Simulation summary

formula	symmetry	system	method	remark	result	measured
Cs₂AuSn	P4̄	spin-unpolarized	DFT (r2SCAN)	-	crystallographic density Dx 5.30 g/cm³; cohesive energy 2.35 eV/atom	-
GeSi₅N₈	Pm	-	DFT (PBE)	-	calculated band gap Eg 4.11 eV	-
alpha-lithium ditellurite	-	-	r2SCAN+rVV10	-	crystallographic density Dx 4.77 g/cm³; energy above the lowest-energy combination of other phases -4 meV per atom; cohesive energy 4.08 eV/atom	-
BaCaNH	P4/nmm	-	DFT (r2SCAN)	-	formation enthalpy -0.59 eV/atom	-
MnCo3	Pm-3m	-	DFT (r2SCAN)	-	maximum magnetic moment on an individual atom 3.49 μ_B; magnetization 2.24 T; abs(P(EF)) 61 %; ferromagnetic stabilization energy relative to the lowest competing magnetic order 95.2 meV per magnetic atom	Co0.75Mn0.25 (alloy, Fm-3m): ordered moment = 0.6 μB (for Co, average moment), saturation moment per atom = 0.5 μB (magnetisation)
KLi₆AsSe₂	P4/nmm	-	DFT (r2SCAN)	-	formation enthalpy -1.16 eV/atom	-
Pt₂La	Fd3̄m	lattice parameters set to Mg₂La values	DFT (r2SCAN)	doubtful	D(E) averaged from about 0.2 eV below to about 0.2 eV above EF 0.480 states/eV per atom	-
zinc aluminum selenide (ZnAl₂Se₄)	Amm2	-	DD-r2SCANH with spin-orbit coupling	-	calculated band gap Eg 2.59 eV	ZnAl2Se4 (I-4): band gap = 3.52 eV (13 K, optical energy gap)